First-principles data

With r2SCAN, we obtain for Zn2Cu3Pd4 (space group P-3m1) an imaginary dielectric function ε2 (interband only) at 3 eV of 8.7 and an imaginary dielectric function ε2 (interband only) at 5 eV of 5.0. Calculations on Pb2V5O12 (space group P2/c) with r²SCAN+U yield a compression modulus of 61 GPa. With r²SCAN+rVV10, we obtain for monoclinic Ga2S3 an average volume per atom of 21.4 A^3/atom. In experiments on it, the volume is 21.34 Å³/atom (294 K, diffraction). Calculations on PtCeSi (space group P63/mmc) with r²SCAN+rVV10 yield an average volume per atom of 20.3 A^3/atom.